| compound | symmetry | case | method | remark | result | experiment |
|---|---|---|---|---|---|---|
| Ba2Pt4ZnAs3 | P-4m2 | - | DFT-r2SCAN | - | N(EF) including spin-orbit coupling 0.47 per eV per atom | - |
| MgZrAgZn | F-43m | - | DFT-r2SCAN | - | real part ε1 of the complex permittivity for 633 nm light -2.0; dielectric loss factor ε″ at 633 nm wavelength 16 | - |
| Ge2HfNa2O7 | No. 2 | - | r2SCAN + spin-orbit coupling | - | VB spin splitting 0.00 meV; VB spin-splitting coefficient α 0.00 eV Å; conduction-band spin splitting Δc 0.00 meV; spin-splitting coefficient αCB 0.00 eV Å | - |
| BCsH4 | No. 137 | - | r2SCAN shifted to the HSE06 gap | - | refractive index extrapolated to infinite wavelength 1.52; high-frequency dielectric constant ε∞ 2.31; refractive index at a wavelength of 589 nm 1.54; birefringence Δn at long wavelengths 0.001; 589 nm birefringence 0.001; Abbe value 50 | BCsH4 (Fm-3m): refractive index = 1.498 (at 589 nm) |
| ordered K0.5Na0.5AgTe | No. 12 | - | r2SCAN+rVV10 | - | calculated density 5.03 g cm⁻³; energy of cohesion 2.87 eV atom⁻¹ | - |
| AuLi3 | No. 221 | - | MACE-MPA-0 (machine-learned potential) | - | average volume per atom 16 Å3/atom | AuLi3 (Fm-3m): volume = 15.64 Å³/atom (diffraction) |
| Ga4O15Sr6Y2 | No. 5 | Y antisite on the Ga site, 4c position, (x, y, z) = (0.01, 0.51, 0.23) | r2SCAN with HSE06 band edges | - | zero-phonon line for electron capture in charge state +1 3.82 eV; Franck–Condon relaxation energy on electron trapping by the +1 charge state 1.48 eV; average vibrational quantum for electron capture by a centre of charge +1 52 meV; lower limit on the Huang–Rhys factor for electron capture by a center of charge +1 28.5; classical energy barrier to non-radiative electron capture by the defect in charge state +1 0.93 eV; PL peak position for radiative electron capture by the +1 charge state 2.34 eV | - |
| BaPdSn | No. 14 | - | DFT-r2SCAN | - | principal EFG component Vzz at the Ba site -4.28 ×10²¹ V/m²; EFG asymmetry parameter η at the Ba site 0.71; magnitude of e²qQ/h at the Ba site 24.4 MHz; maximum barium nuclear quadrupole resonance (NQR) frequency 13.2 MHz; principal EFG component Vzz at the Pd site 13.3 ×10²¹ V/m²; EFG asymmetry parameter η at the Pd site 0.31 | - |
| As2BrCa4H | No. 160 | ordering with R3m symmetry, 30% of pairs unlike | DFT-r2SCAN | - | DOS within ~0.4 eV of EF 0.377 states/eV per atom | - |
| ordered NbAs0.375P0.625 | No. 35 | neutral As antisite on the P site (site 2 of 3), 32 atoms per supercell | DFT-PBEsol | - | DOS within ~0.4 eV of EF 0.265 states/eV per atom | - |
| K3PuSe6Th2 | No. 12 | - | r2SCAN+rVV10 | - | N(EF) including spin-orbit coupling 0.38 per eV per atom | - |
| CaF2 | Pnma | interstitial Cu | r2SCAN with HSE06 band edges | further charges may be stable | emission FWHM at 300 K for electron capture in charge state +2 0.88 eV | - |
| A-type Y2O3 | P-3m1 | - | DFT-r2SCAN | - | magnetic moment per atom 0.0 μB/atom | - |
| RhPt3Sb4 | P2/m | - | DFT-r2SCAN | - | real part ε1 of the complex permittivity for 633 nm light -12; dielectric loss factor ε″ at 633 nm wavelength 17 | - |
| C20H14Br2O2 | P-1 | - | r2SCAN+rVV10 | - | heat of formation -0.1 eV atom⁻¹ | - |
| F6In2Mn | No. 2 | - | r2SCAN+U | - | average volume per atom 14 Å3/atom | - |